Calculated properties

Task: estimate the HSE06 result for Pb$_{2}$CdSnSe$_{4}$ (R3m).
Answer: volume per atom 27 Å3/atom

Q: What does r²SCAN give for LaPtAuPb$_{2}$ (P4/nmm)?
A: The volume per atom is 25 Å3/atom.

Q: What does r²SCAN give for YCu$_{9}$Ga$_{2}$ (I4$_{1}$/amd)?
A: The volume per atom is 14 Å3/atom.

Task: estimate the r²SCAN result for Hf$_{2}$ZrTiN$_{4}$ (C2/m) (+2% uniaxial strain along [100]).
Answer: volume per atom 11 Å3/atom

Q: What does r2SCAN+U give for alpha-Co$_{2}$P$_{2}$O$_{7}$?
A: The volume per atom is 11 Å3/atom.
Experiment gives Co2P2O7 (C2/m) a volume of 11.36 Å³/atom (298 K, diffraction).

Q: What does r²SCAN give for rocksalt ZnTe (Fm$\bar{3}$m)?
A: The volume per atom is 24 Å3/atom.
In experiments on ZnTe (F-43m), the volume is 28.22 Å³/atom (diffraction).

Q: What does r²SCAN give for AgZnSb (P$\bar{4}$3m)?
A: The volume per atom is 21 Å3/atom.

Q: What does HSE06 give for Hf$_{6}$NiPt (Pm$\bar{3}$)?
A: The volume per atom is 19 Å3/atom.

Task: estimate the r2SCAN+D4 result for NbTe2Br2 (C2/m).
Answer: volume per atom 30 Å3/atom

Task: estimate the r²SCAN result for Ba$_{2}$Sr (P$\bar{3}$m1).
Answer: volume per atom 63 Å3/atom

Q: What does r²SCAN give for CsVP$_{2}$S$_{7}$ (C2)?
A: The volume per atom is 26 Å3/atom.
Experiment gives CsVP2S7 (C2) a volume of 24.78 Å³/atom (293 K, diffraction).

Q: What does r2SCAN+U give for CoVO3 (P-1)?
A: The volume per atom is 10 Å3/atom.

Q: What does r²SCAN give for Sc$_{4}$PdPt$_{2}$Zn (R$\bar{3}$m)?
A: The volume per atom is 18 Å3/atom.

Q: What does PBEsol give for ordered MoAs$_{0.5}$P$_{0.5}$ (Pmn2$_{1}$)?
A: The volume per atom is 15 Å3/atom.

Q: What does MS2 give for Mg$_{2}$V$_{2}$O$_{7}$ (C2/m)?
A: The volume per atom is 12 Å3/atom.
In the lab, Mg2V2O7 (P-1) shows a volume of 12.13 Å³/atom (diffraction).

Task: estimate the r²SCAN result for Y5Mg4Al4 (I4/m).
Answer: volume per atom 25 Å3/atom

Q: What does r²SCAN give for Ti$_{4}$AgIn$_{5}$ (P4/mmm)?
A: The volume per atom is 19 Å3/atom.

Task: estimate the r²SCAN result for V$_{9}$Cu (Cmmm).
Answer: volume per atom 13 Å3/atom

Task: estimate the r²SCAN result for CaAgSF (P4/nmm).
Answer: volume per atom 17 Å3/atom

Task: estimate the r2SCAN+rVV10 result for V$_{3}$Fe (Pm$\bar{3}$n) (-1.5% biaxial strain in the (001) plane).
Answer: volume per atom 12 Å3/atom

Q: What does EAM (force field) give for Co$_{2}$Ni$_{3}$Pd$_{3}$ (P2/m) (+1% uniaxial strain along [010])?
A: The volume per atom is 13 Å3/atom.

Q: What does r²SCAN give for La$_{2}$AgSi$_{3}$ (P$\bar{6}$m2)?
A: The volume per atom is 23 Å3/atom.

Q: What does r2SCAN+U give for iseite (Mn$_{2}$Mo$_{3}$O$_{8}$)?
A: The volume per atom is 12 Å3/atom.
When it is measured, the volume is 11.48 Å³/atom (293 K, diffraction).

Q: What does r²SCAN give for LaCoSb2 (I4/mmm)?
A: The volume per atom is 25 Å3/atom.